Computed values

- tetragonal AuPd15Ti4 [P4/mmm]: r2SCAN meta-GGA E_hull 0.0 meV/atom, E_coh 4.75 eV/atom, total density of states (TDOS) at EF 0.28 per eV per atom, bare electronic specific heat coefficient γ 13.2 mJ/(mol K²), theoretical density 11.03 g/cm³, spin-orbit-corrected formation energy per atom -0.566 eV/atom
- Co2PtNi [Pmma], at 2 GPa: PBEsol+DMFT linear specific heat coefficient γ 64.68 mJ/(mol K²)
- NiTaO4 [P2/c]: r²SCAN+U heat capacity at 50 K and constant volume 13.2 J/(mol K), heat capacity at 100 K and constant volume 40.2 J/(mol K), heat capacity at 200 K and constant volume 86.4 J/(mol K), heat capacity at 298 K and constant volume 111.6 J/(mol K), heat capacity at 600 K and constant volume 138.0 J/(mol K), heat capacity at 1000 K and constant volume 145.2 J/(mol K)
- orthorhombic CuNi3Zr4 [Pmm2]: r2SCAN meta-GGA E_hull 17 meV/atom, E_coh 5.44 eV/atom, total density of states (TDOS) at EF 0.62 per eV per atom, bare electronic specific heat coefficient γ 11.76 mJ/(mol K²), theoretical density 7.47 g/cm³
- CuNiInF6 [P-31c]: r²SCAN+U E_hull 136 meV/atom, total density of states (TDOS) at EF 0.13 per eV per atom, bare electronic specific heat coefficient γ 2.79 mJ/(mol K²), theoretical density 5.11 g/cm³
- orthorhombic AuNb3C [Cmcm]: r2SCAN meta-GGA E_hull 33 meV/atom, E_coh 6.46 eV/atom, total density of states (TDOS) at EF 0.69 per eV per atom, bare electronic specific heat coefficient γ 8.15 mJ/(mol K²), theoretical density 10.38 g/cm³, spin-orbit-corrected formation energy per atom -0.417 eV/atom
- Co4GaSe8 [F-43m]: r2SCAN meta-GGA E_hull 28 meV/atom, E_coh 3.61 eV/atom, total density of states (TDOS) at EF 0.72 per eV per atom, bare electronic specific heat coefficient γ 22.1 mJ/(mol K²), theoretical density 6.13 g/cm³
- ZrMnCuSi2 [I-4m2]: r2SCAN meta-GGA E_hull 52 meV/atom, E_coh 4.94 eV/atom, total density of states (TDOS) at EF 0.29 per eV per atom, bare electronic specific heat coefficient γ 3.40 mJ/(mol K²), theoretical density 6.03 g/cm³
- tetragonal AlSr5 [P4/mmm]: r2SCAN meta-GGA E_hull 36 meV/atom, E_coh 2.15 eV/atom, total density of states (TDOS) at EF 0.33 per eV per atom, bare electronic specific heat coefficient γ 4.68 mJ/(mol K²), theoretical density 2.73 g/cm³
- monoclinic Al3Fe2La3 [C2/m]: r2SCAN meta-GGA E_hull 142 meV/atom, E_coh 4.19 eV/atom, total density of states (TDOS) at EF 0.57 per eV per atom, bare electronic specific heat coefficient γ 10.72 mJ/(mol K²), theoretical density 5.38 g/cm³
- tetragonal Ga4Fe2Sc [I4/mmm], at 6 GPa: PBEsol+DMFT linear specific heat coefficient γ 90.58 mJ/(mol K²)
- cubic Sc3CSb [Pm-3m]: r2SCAN meta-GGA E_hull 0.0 meV/atom, E_coh 5.34 eV/atom, total density of states (TDOS) at EF 0.59 per eV per atom, bare electronic specific heat coefficient γ 6.90 mJ/(mol K²), theoretical density 4.85 g/cm³, spin-orbit-corrected formation energy per atom -0.894 eV/atom
- triclinic Mn9Hf2Sc [P1]: r2SCAN meta-GGA E_hull 56 meV/atom, E_coh 3.90 eV/atom, total density of states (TDOS) at EF 0.70 per eV per atom, bare electronic specific heat coefficient γ 19.8 mJ/(mol K²), theoretical density 7.71 g/cm³, spin-orbit-corrected formation energy per atom -0.080 eV/atom
- Sc2AuGe2 [P4/mbm]: r2SCAN meta-GGA E_hull 44 meV/atom, E_coh 4.63 eV/atom, total density of states (TDOS) at EF 0.46 per eV per atom, bare electronic specific heat coefficient γ 5.45 mJ/(mol K²), theoretical density 7.77 g/cm³, spin-orbit-corrected formation energy per atom -0.795 eV/atom
- hexagonal AlCaAsO [P6_3mc]: r2SCAN meta-GGA vibrational entropy at 50 K 6.4 J/(mol K), vibrational entropy at 100 K 25.6 J/(mol K), vibrational entropy at 200 K 66.0 J/(mol K), vibrational entropy at 298 K 97.2 J/(mol K), vibrational entropy at 600 K 160.4 J/(mol K), vibrational entropy at 1000 K 210.0 J/(mol K)
- orthorhombic Cu3Sr2O5 [Immm], -2.25% biaxial strain in the (001) plane: PBEsol+DMFT linear specific heat coefficient γ 54.40 mJ/(mol K²)
- hexagonal FeSc6Se2 [P-62m]: PBEsol+DMFT linear specific heat coefficient γ 21.906 mJ/(mol K²)
- rock-salt LuS: r2SCAN meta-GGA heat capacity at 50 K and constant volume 17.2 J/(mol K), heat capacity at 100 K and constant volume 29.2 J/(mol K), heat capacity at 200 K and constant volume 41.8 J/(mol K), heat capacity at 298 K and constant volume 45.8 J/(mol K), heat capacity at 600 K and constant volume 48.8 J/(mol K), heat capacity at 1000 K and constant volume 49.4 J/(mol K)
- HP3-SiS2: r2SCAN meta-GGA isotropically averaged linear thermal expansion coefficient (TEC) at room temperature 8.995 ppm/°C, thermodynamic Grüneisen parameter γth at room temperature 0.512, constant-pressure heat capacity at room temperature 61.05 J/(mol K), absolute entropy at 298.15 K 68.37 J/(mol K); vs measured: SiS2 (Ibam): heat capacity = 61.62 J/(mol K) (298.15 K, adiabatic calorimetry), standard entropy = 80.3 J/(mol K) (298 K)
- Zr3TiSi4 [Pm]: PBEsol+DMFT linear specific heat coefficient γ 4.952 mJ/(mol K²)
- tetragonal Ba2OTe [P4/nmm]: r2SCAN meta-GGA absolute entropy at 298.15 K 169.76 J/(mol K)
- La2CF [R-3m]: r2SCAN meta-GGA E_hull 4 meV/atom, E_coh 5.76 eV/atom, total density of states (TDOS) at EF 0.37 per eV per atom, bare electronic specific heat coefficient γ 3.48 mJ/(mol K²), theoretical density 6.54 g/cm³
- AgCr2S4 [Fd-3m]: r2SCAN meta-GGA heat capacity at 50 K and constant volume 34.3 J/(mol K), heat capacity at 100 K and constant volume 85.4 J/(mol K), heat capacity at 200 K and constant volume 140.0 J/(mol K), heat capacity at 298 K and constant volume 157.5 J/(mol K), heat capacity at 600 K and constant volume 170.1 J/(mol K), heat capacity at 1000 K and constant volume 172.9 J/(mol K)
- TaMoCo2 [Cmmm]: GGA-PBEsol minimum optical phonon frequency ω_min at the Γ point (imaginary modes negative) 65.09 cm⁻¹, isotropically averaged linear thermal expansion coefficient (TEC) at room temperature 8.120 ppm/°C, thermodynamic Grüneisen parameter γth at room temperature 2.079, constant-pressure heat capacity at room temperature 97.80 J/(mol K), absolute entropy at 298.15 K 130.16 J/(mol K)
- A15 V3Si [Pm-3n]: PBEsol+DMFT linear specific heat coefficient γ 25.288 mJ/(mol K²); vs measured: Sommerfeld coefficient = 58 mJ/(mol K²) (A15, non-transforming cubic sample, normal state in 18-19 T field, low-temperature specific heat)
- Ca5Al2 [R-3m]: r2SCAN meta-GGA E_hull 26 meV/atom, E_coh 2.68 eV/atom, total density of states (TDOS) at EF 0.27 per eV per atom, bare electronic specific heat coefficient γ 4.48 mJ/(mol K²), theoretical density 1.88 g/cm³
- LaRh2P [Cmmm]: r2SCAN meta-GGA E_hull 38 meV/atom, E_coh 5.67 eV/atom, total density of states (TDOS) at EF 0.45 per eV per atom, bare electronic specific heat coefficient γ 4.28 mJ/(mol K²), theoretical density 8.49 g/cm³
- HfMn2SiC [Cmcm]: r2SCAN meta-GGA E_hull 200 meV/atom, E_coh 5.46 eV/atom, total density of states (TDOS) at EF 0.50 per eV per atom, bare electronic specific heat coefficient γ 5.90 mJ/(mol K²), theoretical density 8.66 g/cm³, spin-orbit-corrected formation energy per atom -0.441 eV/atom
- Ba2PuOsO6 [Fm-3m]: r2SCAN meta-GGA E_hull 19 meV/atom, E_coh 5.91 eV/atom, total density of states (TDOS) at EF 0.13 per eV per atom, bare electronic specific heat coefficient γ 3.1 mJ/(mol K²), theoretical density 8.86 g/cm³, spin-orbit-corrected formation energy per atom -2.673 eV/atom
- Zn3Fe4, (001) film, about 10 Å thick ({100} on the underlying cubic axes), with Hg for the outermost Zn: PBEsol+DMFT linear specific heat coefficient γ 101.50 mJ/(mol K²)
- orthorhombic Y3O8Se2Cl [Pnma]: r2SCAN meta-GGA vibrational entropy at 50 K 24 J/(mol K), vibrational entropy at 100 K 87 J/(mol K), vibrational entropy at 200 K 211 J/(mol K), vibrational entropy at 298 K 312 J/(mol K), vibrational entropy at 600 K 524 J/(mol K), vibrational entropy at 1000 K 694 J/(mol K)
- hexagonal In9Ir2Ca [P6/mmm]: r2SCAN meta-GGA E_hull 46 meV/atom, E_coh 3.45 eV/atom, total density of states (TDOS) at EF 0.29 per eV per atom, bare electronic specific heat coefficient γ 8.3 mJ/(mol K²), theoretical density 8.37 g/cm³, spin-orbit-corrected formation energy per atom -0.287 eV/atom